U2Ru2Sn (P4/mbm): calculated and measured properties

Lattice constant a
- calculated, r2SCAN: 7.527 Å
- experiment: 7.482 Å (X-ray diffraction)

Lattice constant c
- calculated, r2SCAN: 3.465 Å
- experiment: 3.558 Å (X-ray diffraction)